Calculated properties

When NiO₈P₂Sr (space group C2/m) is calculated with HSE06, the calculated minimum direct band gap is 2.38 eV and the calculated E_g (with SOC) is 2.10 eV.

We ran HSE06 on Ca₂F₂S (space group P3̄m1) and found that its calculated minimum direct band gap is 4.77 eV.

We ran PBE+U on CoSb₂O₆ (cobalt antimonate) (space group P4₂/mnm) and found that its calculated minimum direct band gap is 0.57 eV. In the lab, it shows an optical gap of 1.82 eV (powder, UV-visible spectroscopy).

When CuCd2Cl6 (space group C2/m) is calculated with HSE06, the calculated minimum direct band gap is 2.39 eV.

We ran HSE06 on Ni₃O₁₄P₄ (space group P1) and found that its calculated minimum direct band gap is 0.84 eV.

We ran HSE06 on LiO₆SnWY (space group P2₁) and found that its calculated minimum direct band gap is 2.71 eV.

We ran LAK on hexagonal lanthana and found that its calculated minimum direct band gap is 4.42 eV. Experiment gives La2O3 (C-form, Ia-3) an optical gap of 5.6 eV (film, onset of strong absorption, UV absorption edge).

When HgMo₂Te₄ (space group P3̄m1) is calculated with HSE06, the calculated minimum direct band gap is 1.50 eV.

We ran HSE06 on IO2F (space group Pca21) and found that its calculated minimum direct band gap is 4.61 eV and its calculated E_g (with SOC) is 4.41 eV.

We ran HSE06 on RbGaCl4 (space group Pnma) and found that its calculated minimum direct band gap is 6.06 eV and its calculated E_g (with SOC) is 6.05 eV.

We ran HSE06 on C6H11N3O3 (space group P21) and found that its calculated minimum direct band gap is 6.46 eV and its calculated E_g (with SOC) is 6.21 eV.

When Ca(O2)Cl2 (space group C2/m) is calculated with HSE06, the calculated minimum direct band gap is 5.09 eV.